Calculated properties

ZnCrAsO6 (P4_2nm) by HSE -> calculated least direct gap 1.25 eV
Yb5Co4Si14 (P2_1/c) by r²SCAN -> energy of formation -0.53 eV per atom
Zr2TiAuN (P4/mmm) by r²SCAN -> largest spin moment within a sphere 0.49 μB
Li2CuNiO4 (C2/c) by r²SCAN+U -> nearest neighbours (Cu–O) 1.84 Å, nearest neighbours (Ni–O) 1.88 Å, nearest neighbours (Li–O) 2.00 Å
YGe3 (Cmcm) by r²SCAN -> volume 20.7 Å³ per atom
Y3Pd2Ga7 (Cmmm) by r²SCAN -> volume 19.4 Å³ per atom
La2Au4Zn3Al (P-4m2) by r²SCAN -> field gradient Vzz (La) 4.06 ×10²¹ V/m², field gradient's asymmetry (La) 0.76, quadrupole coupling size (La) 20.2 MHz, highest NQR line (La) 4.07 MHz, field gradient Vzz (Al) -0.62 ×10²¹ V/m², field gradient's asymmetry (Al) 0.00
Zr3PdPt2In2Al (Amm2) by r²SCAN -> unscreened plasma energy of free electrons 2.89 eV, least unscreened plasma energy over polarisations 0.87 eV, lowest plasmon 14.33 eV, sunlight absorbed by an opaque piece 45 %, daylight through a 10 nm film 16 %, width of hyperbolic range 0.34 eV
rhombohedral LaAlO3 (R-3c), +1.6% [0001] uniaxial strain by GGA-PBEsol -> volume 10.9 Å³ per atom [expt.: unstrained LaAlO3 (R-3c): volume 10.85 Å³/atom (diffraction)]
HfPd5Al (P4/mmm), Pt_Pd (12-fold site), site fraction 1/20 by PET-MAD-S 1.6 (machine-learned potential) -> substitution energy -0.41 eV
MgZn5S4Se2 (P3m1), at 4 GPa by r²SCAN+D4 -> hole mass (harmonic mean over directions) 0.457 m_e
Na6MgS4 (P6_3mc), N_S, Wyckoff position 2b at (1/3, 2/3, 0.06) by r²SCAN with HSE06 band edges -> transition level above valence band (+2/0) 1.17 eV, transition level below conduction band (+2/0) 2.39 eV, transition level above valence band (0/-1) 2.29 eV, transition level below conduction band (0/-1) 1.27 eV
Zr5CBi3 (P6_3/mcm) by r²SCAN -> nearest neighbours (Zr–C) 2.36 Å, nearest neighbours (Zr–Zr) 2.97 Å, nearest neighbours (Zr–Bi) 3.01 Å
Sr3GeO5 (P4/ncc) by r²SCAN -> strongest infrared line 255 cm-1, strongest infrared line's intensity 841 km/mol, total infrared intensity 5032 km/mol, highest polar longitudinal frequency 805 cm-1
ZrNi5Al2 (I4/mmm) by r²SCAN -> resistivity times mean free path along worst axis 31.1 ×10⁻¹⁶ Ω m²
ordered Ge0.125Si0.875 (P-43m) by r²SCAN (remark: without LO-TO splitting) -> top optical phonon 507 cm⁻¹
Hf4ZrSnN8 (Amm2), +2.4% [010] uniaxial strain by r²SCAN -> volume 12.2 Å³ per atom
C4H9N4Sb (P-1), 121Sb Mössbauer spectroscopy by r²SCAN+rVV10 -> isomer shift against InSb (Sb) -2.91 mm/s, quadrupole coupling (Sb) 19.61 mm/s, field gradient Vzz (Sb) -44.7 ×10²¹ V/m², field gradient's asymmetry (Sb) 0.28
In2Si2O7 (C2/m) by r²SCAN -> volume 12.0 Å³ per atom [expt.: volume 11.89 Å³/atom (300 K, diffraction)]
PdCu3–3C-SiC(001) interface by r²SCAN -> interface energy 1.40 J/m²
BaYFeO4 (Pnma) by r²SCAN+U (remark: without LO-TO splitting) -> top optical phonon 703 cm⁻¹
hexagonal YInO3 (P6_3cm) by revPBE+D3 -> electronic permittivity 4.40
FeCo3Zn3O8 (C2/m) by PBE+U -> energy of formation -1.42 eV per atom
Sc3AsS2 (Immm) by r²SCAN -> superconducting gap 0.095 meV, London penetration depth 44 nm, coherence length 1000 nm, Sommerfeld coefficient with phonon enhancement 9.0 mJ/(K² mol of formula units), states of both spins at Fermi level 0.45 per eV per atom, plasma energy 5.3 eV